RhMn₂V (space group P4/mmm) was studied in DFT-r2SCAN, where its E above hull equals 0.0 meV/atom, its cohesive energy per atom equals 4.55 eV atom⁻¹, its D(EF) equals 0.39 per eV per atom, its unrenormalised electronic heat capacity coefficient equals 3.64 mJ/(mol K²) and its crystal density equals 7.97 g/cc. Ca3Pd2Zn (space group Pnma) was studied in DFT-r2SCAN, where its E above hull equals 33 meV/atom, its cohesive energy per atom equals 3.22 eV atom⁻¹, its D(EF) equals 0.46 per eV per atom, its unrenormalised electronic heat capacity coefficient equals 6.42 mJ/(mol K²) and its crystal density equals 4.51 g/cc. Si₂₆.₂Sr₁₆.₁O₃₆.₄N₂₁.₄ glass was studied in r²SCAN+rVV10 (remark: a learned potential made the glass), where its S_vib at T = 300 K equals 2.07 k_B per atom and its zero-point energy equals 88.5 meV/atom. Within DFT-r2SCAN, Zn₂Pt₈Si (space group C2/m) is found to have an E above hull of 83 meV/atom, a cohesive energy per atom of 5.22 eV atom⁻¹, a D(EF) of 0.53 per eV per atom, an unrenormalised electronic heat capacity coefficient of 13.9 mJ/(mol K²), a crystal density of 17.07 g/cc and a ΔEf with SOC of -0.361 eV atom⁻¹. Within r²SCAN+rVV10, Bi₃Ba₅ (space group P6₃/mcm) is found to have a V(300 K) of 44.88 A^3/atom, a theoretical density at a temperature of 300 K of 6.08 g/cc, a bulk modulus without zero-point or thermal effects of 25 GPa, a bulk modulus B at 0 K of 25 GPa, a bulk modulus B at 300 K of 23 GPa and a Cp at 300 K of 203.2 J/(mol K). In the lab, it shows a density of 6.31 g/cm³ (Mn5Si3 type, X-ray diffraction). FeAl3 (space group Cmcm) was studied in DFT-r2SCAN, where its E above hull equals 58 meV/atom, its cohesive energy per atom equals 4.03 eV atom⁻¹, its D(EF) equals 0.23 per eV per atom, its unrenormalised electronic heat capacity coefficient equals 2.16 mJ/(mol K²) and its crystal density equals 4.04 g/cc. Experiment gives FeAl3 (C2/m) a density of 3.89 g/cm³. Within r²SCAN, harmonic, at constant volume, BaS3 (space group P-421m) (element: Ba) is found to have a r²SCAN-calculated harmonic lattice heat capacity Cv at 298 K of 90.8 J/(mol K). gold (Au) was studied in DFT-PBEsol, where its directionally averaged linear coefficient of thermal expansion (CTE) at 300 K equals 14.66 ppm/°C, its Gruneisen gamma at 300 K equals 3.192, its isobaric heat capacity at 300 K equals 25.75 J/(mol K) and its S(298.15 K) equals 48.13 J/(mol K). Experimentally, it has a linear thermal expansion coefficient of 14.2 10⁻⁶/K (annealed), a Grüneisen parameter of 2.95 (fcc, 298 K), a heat capacity of 25.7 J/(mol K) (298 K) and a standard entropy of 11.32 cal/(mol K) (fcc). Au₃Nb₂Zr₄C₃ (space group C2/c) was studied in DFT-r2SCAN, where its E above hull equals 62 meV/atom, its cohesive energy per atom equals 6.42 eV atom⁻¹, its D(EF) equals 0.57 per eV per atom, its unrenormalised electronic heat capacity coefficient equals 16.0 mJ/(mol K²), its crystal density equals 10 g/cc and its ΔEf with SOC equals -0.707 eV atom⁻¹. Within DFT-r2SCAN, BiYCaSrO₆ (space group P1̄) is found to have a Cv (T = 50 K) of 39 J/(mol K), a Cv (T = 100 K) of 99 J/(mol K), a Cv (T = 200 K) of 173 J/(mol K), a Cv (T = 298 K) of 206 J/(mol K), a Cv (T = 600 K) of 237 J/(mol K) and a Cv (T = 1000 K) of 245 J/(mol K). Hg₂LiCs₃Cl₉ (space group P3̄m1) was studied in r²SCAN+rVV10, where its E above hull equals 24 meV/atom, its cohesive energy per atom equals 2.75 eV atom⁻¹, its D(EF) equals 0.54 per eV per atom, its unrenormalised electronic heat capacity coefficient equals 19.1 mJ/(mol K²), its crystal density equals 4.51 g/cc and its ΔEf with SOC equals -1.596 eV atom⁻¹. Al₁₈.₅Si₁₂.₅Ta₄.₆O₆₄.₃ glass was studied in r²SCAN+rVV10 (remark: a learned potential made the glass), where its S_vib at T = 300 K equals 1.79 k_B per atom and its zero-point energy equals 93.0 meV/atom. Rh₄Fe₃Mn (space group P4/mmm) was studied in DFT-r2SCAN, where its E above hull equals 0.0 meV/atom, its cohesive energy per atom equals 5.18 eV atom⁻¹, its D(EF) equals 0.33 per eV per atom, its unrenormalised electronic heat capacity coefficient equals 6.24 mJ/(mol K²) and its crystal density equals 9.66 g/cc. Within DFT-r2SCAN, AuSrAs (space group P6₃/mmc) is found to have a S(298.15 K) of 133.32 J/(mol K). In₄FeMg (space group Pmma) was studied in DFT-r2SCAN, where its E above hull equals 115 meV/atom, its cohesive energy per atom equals 2.60 eV atom⁻¹, its D(EF) equals 0.34 per eV per atom, its unrenormalised electronic heat capacity coefficient equals 4.74 mJ/(mol K²) and its crystal density equals 6.77 g/cc. Within DFT-r2SCAN, Tb2CuGe6 (space group Amm2) is found to have an E above hull of 56 meV/atom, a D(EF) of 0.21 per eV per atom, an unrenormalised electronic heat capacity coefficient of 4.41 mJ/(mol K²) and a crystal density of 7.76 g/cc. Within PBEsol+DMFT, the (110) surface of NbPt2 (space group I4/mmm) (4.8 Å film) is found to have a Sommerfeld coefficient of 5.745 mJ/(mol K²). Al₅CoTaTi (space group P4/mmm) was studied in PBEsol+DMFT (remark: not the ground state), where its Sommerfeld coefficient equals 23.664 mJ/(mol K²). Within r²SCAN+rVV10, SrCaY2Se4 (space group P2/m) is found to have an E above hull of 28 meV/atom, a cohesive energy per atom of 5.13 eV atom⁻¹, a D(EF) of 0.37 per eV per atom, an unrenormalised electronic heat capacity coefficient of 7.04 mJ/(mol K²) and a crystal density of 5.06 g/cc. Within PBEsol+DMFT, Zn₂RhIr₂Y₃Mg (space group Amm2) is found to have a Sommerfeld coefficient of 11.358 mJ/(mol K²). Hf₄KCN₄ (space group R3̄m) was studied in DFT-r2SCAN, where its E above hull equals 6 meV/atom, its cohesive energy per atom equals 6.89 eV atom⁻¹, its D(EF) equals 0.09 per eV per atom, its unrenormalised electronic heat capacity coefficient equals 2.1 mJ/(mol K²), its crystal density equals 10.39 g/cc and its ΔEf with SOC equals -1.585 eV atom⁻¹. Within PBEsol+DMFT, IrCo4Ag (space group P3m1) is found to have a Sommerfeld coefficient of 86.94 mJ/(mol K²). rock salt rubidium chloride (RbCl) was studied in DFT-r2SCAN, where its directionally averaged linear coefficient of thermal expansion (CTE) at 300 K equals 33.55 ppm/°C, its Gruneisen gamma at 300 K equals 1.511, its isobaric heat capacity at 300 K equals 51.18 J/(mol K) and its S(298.15 K) equals 94.10 J/(mol K). In experiments on RbCl (Fm-3m), the linear thermal expansion coefficient is 36 10⁻⁶/K (293 K), the Grüneisen parameter is 1.53 (298.15 K, thermodynamic), the heat capacity is 12.3 cal/(mol K) (298 K) and the standard entropy is 95.9 J/(mol K) (B1, 298.15 K). Within PBEsol+DMFT, Ru2CoPt4Ti (space group P4/mmm) (remark: not the ground state) is found to have a Sommerfeld coefficient of 50.696 mJ/(mol K²). antiperovskite Sr3SnO (space group Pm-3m) was studied in r²SCAN+rVV10, where its E above hull equals 0.0 meV/atom, its cohesive energy per atom equals 4.17 eV atom⁻¹, its D(EF) equals 0.003 per eV per atom, its unrenormalised electronic heat capacity coefficient equals 0.040 mJ/(mol K²), its crystal density equals 4.91 g/cc and its ΔEf with SOC equals -1.745 eV atom⁻¹. Experiment gives it a density of 4.78 g/cm³ (perovskite type). Within PBEsol+DMFT, Ni2B (space group P63/mmc) is found to have a Sommerfeld coefficient of 5.175 mJ/(mol K²). Within DFT-r2SCAN, PtTi₅Sb₃ (space group P6₃/mcm) is found to have an E above hull of 12 meV/atom, a cohesive energy per atom of 4.74 eV atom⁻¹, a D(EF) of 0.59 per eV per atom, an unrenormalised electronic heat capacity coefficient of 12.60 mJ/(mol K²), a crystal density of 8.15 g/cc and a ΔEf with SOC of -0.656 eV atom⁻¹. Within DFT-r2SCAN, CuAg₃F₈ (space group R3̄m) is found to have a vibrational entropy S_vib at T = 50 K of 32 J/(mol K), a vibrational entropy S_vib at T = 100 K of 103 J/(mol K), a vibrational entropy S_vib at T = 200 K of 236 J/(mol K), a vibrational entropy S_vib at T = 298 K of 336 J/(mol K), a vibrational entropy S_vib at T = 600 K of 532 J/(mol K) and a vibrational entropy S_vib at T = 1000 K of 682 J/(mol K). RuTiBa₂O₆ (space group Fm3̄m) was studied in DFT-r2SCAN, where its E above hull equals 8 meV/atom, its cohesive energy per atom equals 5.94 eV atom⁻¹, its D(EF) equals 0.21 per eV per atom, its unrenormalised electronic heat capacity coefficient equals 4.9 mJ/(mol K²) and its crystal density equals 6.76 g/cc. La₅AsS₅ (space group C2/m) was studied in r²SCAN+rVV10, where its E above hull equals 70 meV/atom, its cohesive energy per atom equals 5.92 eV atom⁻¹, its D(EF) equals 0.33 per eV per atom, its unrenormalised electronic heat capacity coefficient equals 8.6 mJ/(mol K²) and its crystal density equals 4.95 g/cc. Au7In3 with Pb on 7 of 18 In sites was studied in DFT-r2SCAN (remark: it fails the test of stability), where its (V_compound − V_elements)/V_elements equals -1.41 %, its formation energy equals -0.109 eV/atom and its energy above competing phases equals 0.017 eV/atom. Within DFT-r2SCAN, PtPd₂La (space group P4/mmm) is found to have an E above hull of 33 meV/atom, a cohesive energy per atom of 5.32 eV atom⁻¹, a D(EF) of 0.26 per eV per atom, an unrenormalised electronic heat capacity coefficient of 2.44 mJ/(mol K²), a crystal density of 12.19 g/cc and a ΔEf with SOC of -0.837 eV atom⁻¹.